First-principles data

According to harmonic phonons (r²SCAN+U, with PBE+U's Born charges), α-Sr2VO4 has a lattice vibrational entropy at 298 K from r²SCAN+U harmonic phonons of 157.5 J/(mol K), a r2SCAN+U frequency of the lowest cell-doubling zone-boundary phonon (imaginary modes listed as negative) of 65 1/cm, a high-to-low edge ratio of the lowest vibrational band gap in r2SCAN with a Hubbard U correction (1 if no gap exists) of 1, a highest Γ-point phonon frequency without LO-TO splitting (r2SCAN+U) of 594 1/cm, a largest imaginary phonon frequency (r2SCAN+U, reported as negative, 0 if none) of 0 1/cm and a r2SCAN+U frequency of the lowest zone-center optical mode (imaginary reported as negative) of 120 1/cm. In the lab, Sr2VO4 (I4/mmm) shows a highest zone-centre phonon of 605 cm⁻¹ (polycrystal, 280 K, Lorentz fit to infrared reflectivity).
According to harmonic phonons (r²SCAN+U, with PBE+U's Born charges), manganese antimonate (MnSb2O6) (space group P-31m) has a lattice vibrational entropy at 298 K from r²SCAN+U harmonic phonons of 160.2 J/(mol K), a r2SCAN+U frequency of the lowest cell-doubling zone-boundary phonon (imaginary modes listed as negative) of 69 1/cm, a high-to-low edge ratio of the lowest vibrational band gap in r2SCAN with a Hubbard U correction (1 if no gap exists) of 1.16, a highest Γ-point phonon frequency without LO-TO splitting (r2SCAN+U) of 657 1/cm, a largest imaginary phonon frequency (r2SCAN+U, reported as negative, 0 if none) of 0 1/cm and a r2SCAN+U frequency of the lowest zone-center optical mode (imaginary reported as negative) of 127 1/cm.
At the harmonic phonons (r²SCAN+U, with PBEsol+U's Born charges) level, bartelkeite (PbFeGe3O7(OH)2·H2O) shows a lattice vibrational entropy at 298 K from r²SCAN+U harmonic phonons of 323 J/(mol K), a r2SCAN+U frequency of the lowest cell-doubling zone-boundary phonon (imaginary modes listed as negative) of 34 1/cm, a high-to-low edge ratio of the lowest vibrational band gap in r2SCAN with a Hubbard U correction (1 if no gap exists) of 1.04, a highest Γ-point phonon frequency without LO-TO splitting (r2SCAN+U) of 3508 1/cm, a largest imaginary phonon frequency (r2SCAN+U, reported as negative, 0 if none) of 0 1/cm and a r2SCAN+U frequency of the lowest zone-center optical mode (imaginary reported as negative) of 54 1/cm.
At the harmonic phonons (r²SCAN+U, with PBE+U's Born charges) level, 2H-cuprous ferrite (CuFeO2) shows a lattice vibrational entropy at 298 K from r²SCAN+U harmonic phonons of 87.2 J/(mol K), a r2SCAN+U frequency of the lowest cell-doubling zone-boundary phonon (imaginary modes listed as negative) of 31 1/cm, a high-to-low edge ratio of the lowest vibrational band gap in r2SCAN with a Hubbard U correction (1 if no gap exists) of 1.14, a highest Γ-point phonon frequency without LO-TO splitting (r2SCAN+U) of 728 1/cm, a largest imaginary phonon frequency (r2SCAN+U, reported as negative, 0 if none) of 0 1/cm and a r2SCAN+U frequency of the lowest zone-center optical mode (imaginary reported as negative) of 51 1/cm. As measured, CuFeO2 (R-3m) has a standard entropy of 88.88 J/(mol K) (298 K). As measured, CuFeO2 (delafossite 3R rhombohedral, R-3m) has a highest zone-centre phonon of 692 cm⁻¹ (single crystal, 300 K, polarized micro-Raman).
At the harmonic phonons (r²SCAN+U, with PBEsol+U's Born charges) level, Li6NiCo2O6F3 (space group P2_1/c) shows a lattice vibrational entropy at 298 K from r²SCAN+U harmonic phonons of 263 J/(mol K), a high-to-low edge ratio of the lowest vibrational band gap in r2SCAN with a Hubbard U correction (1 if no gap exists) of 1, a largest imaginary phonon frequency (r2SCAN+U, reported as negative, 0 if none) of 0 1/cm, a ⟨ω_ph⟩ (r2SCAN+U) of 390 1/cm, a maximum phonon frequency (r2SCAN+U) of 699 1/cm and a vibrational zero-point energy at the r2SCAN+U level of 72.6 meV atom⁻¹.
According to harmonic phonons (r²SCAN+U, with PBE+U's Born charges), Ba2NiWO6 (space group Fm-3m) has a lattice vibrational entropy at 298 K from r²SCAN+U harmonic phonons of 228 J/(mol K), a r2SCAN+U frequency of the lowest cell-doubling zone-boundary phonon (imaginary modes listed as negative) of 77 1/cm, a high-to-low edge ratio of the lowest vibrational band gap in r2SCAN with a Hubbard U correction (1 if no gap exists) of 1.1, a highest Γ-point phonon frequency without LO-TO splitting (r2SCAN+U) of 814 1/cm, a largest imaginary phonon frequency (r2SCAN+U, reported as negative, 0 if none) of 0 1/cm and a r2SCAN+U frequency of the lowest zone-center optical mode (imaginary reported as negative) of 124 1/cm. When it is measured, the highest zone-centre phonon is 816 cm⁻¹ (powder, Raman).
According to harmonic phonons (r²SCAN+U, with PBE+U's Born charges), MgMoF6 (space group R-3) has a lattice vibrational entropy at 298 K from r²SCAN+U harmonic phonons of 188.0 J/(mol K), a r2SCAN+U frequency of the lowest cell-doubling zone-boundary phonon (imaginary modes listed as negative) of 66 1/cm, a high-to-low edge ratio of the lowest vibrational band gap in r2SCAN with a Hubbard U correction (1 if no gap exists) of 1.1, a highest Γ-point phonon frequency without LO-TO splitting (r2SCAN+U) of 647 1/cm, a largest imaginary phonon frequency (r2SCAN+U, reported as negative, 0 if none) of 0 1/cm and a r2SCAN+U frequency of the lowest zone-center optical mode (imaginary reported as negative) of 107 1/cm.
At the harmonic phonons (r²SCAN+U, with PBE+U's Born charges) level, perovskite KNiF3 (space group Pm-3m) shows a lattice vibrational entropy at 298 K from r²SCAN+U harmonic phonons of 133.0 J/(mol K), a r2SCAN+U frequency of the lowest cell-doubling zone-boundary phonon (imaginary modes listed as negative) of 79 1/cm, a high-to-low edge ratio of the lowest vibrational band gap in r2SCAN with a Hubbard U correction (1 if no gap exists) of 1.09, a highest Γ-point phonon frequency without LO-TO splitting (r2SCAN+U) of 446 1/cm, a largest imaginary phonon frequency (r2SCAN+U, reported as negative, 0 if none) of 0 1/cm and a r2SCAN+U frequency of the lowest zone-center optical mode (imaginary reported as negative) of 139 1/cm. In the lab, it shows a highest zone-centre phonon of 446 cm⁻¹ (cubic perovskite, infrared-active stretching mode, infrared spectroscopy).
At the harmonic phonons (r²SCAN+U, with PBE+U's Born charges) level, rocksalt cobalt(II) oxide (CoO) shows a lattice vibrational entropy at 298 K from r²SCAN+U harmonic phonons of 41.4 J/(mol K), a r2SCAN+U frequency of the lowest cell-doubling zone-boundary phonon (imaginary modes listed as negative) of 150 1/cm, a high-to-low edge ratio of the lowest vibrational band gap in r2SCAN with a Hubbard U correction (1 if no gap exists) of 1, a highest Γ-point phonon frequency without LO-TO splitting (r2SCAN+U) of 371 1/cm, a largest imaginary phonon frequency (r2SCAN+U, reported as negative, 0 if none) of 0 1/cm and a r2SCAN+U frequency of the lowest zone-center optical mode (imaginary reported as negative) of 306 1/cm. Experiment gives it a standard entropy of 52.97 J/(mol K) (298.15 K) and a highest zone-centre phonon of 335.2 cm⁻¹ (295 K, infrared reflectivity).
According to harmonic phonons (r²SCAN+U, with PBE+U's Born charges), NiSnF6 (space group R-3) has a lattice vibrational entropy at 298 K from r²SCAN+U harmonic phonons of 186.4 J/(mol K), a r2SCAN+U frequency of the lowest cell-doubling zone-boundary phonon (imaginary modes listed as negative) of 67 1/cm, a high-to-low edge ratio of the lowest vibrational band gap in r2SCAN with a Hubbard U correction (1 if no gap exists) of 1.26, a highest Γ-point phonon frequency without LO-TO splitting (r2SCAN+U) of 618 1/cm, a largest imaginary phonon frequency (r2SCAN+U, reported as negative, 0 if none) of 0 1/cm and a r2SCAN+U frequency of the lowest zone-center optical mode (imaginary reported as negative) of 134 1/cm.
According to harmonic phonons (r²SCAN+U, with PBEsol+U's Born charges), cavoite (CaV3O7) has a lattice vibrational entropy at 298 K from r²SCAN+U harmonic phonons of 196 J/(mol K), a r2SCAN+U frequency of the lowest cell-doubling zone-boundary phonon (imaginary modes listed as negative) of 36 1/cm, a high-to-low edge ratio of the lowest vibrational band gap in r2SCAN with a Hubbard U correction (1 if no gap exists) of 1.32, a highest Γ-point phonon frequency without LO-TO splitting (r2SCAN+U) of 1068 1/cm, a largest imaginary phonon frequency (r2SCAN+U, reported as negative, 0 if none) of 0 1/cm and a r2SCAN+U frequency of the lowest zone-center optical mode (imaginary reported as negative) of 60 1/cm.
At the harmonic phonons (r²SCAN+U, with PBEsol+U's Born charges) level, Li9Cr2F15 (space group P-1) shows a lattice vibrational entropy at 298 K from r²SCAN+U harmonic phonons of 491 J/(mol K), a r2SCAN+U frequency of the lowest cell-doubling zone-boundary phonon (imaginary modes listed as negative) of 26 1/cm, a high-to-low edge ratio of the lowest vibrational band gap in r2SCAN with a Hubbard U correction (1 if no gap exists) of 1, a highest Γ-point phonon frequency without LO-TO splitting (r2SCAN+U) of 659 1/cm, a largest imaginary phonon frequency (r2SCAN+U, reported as negative, 0 if none) of 0 1/cm and a r2SCAN+U frequency of the lowest zone-center optical mode (imaginary reported as negative) of 52 1/cm.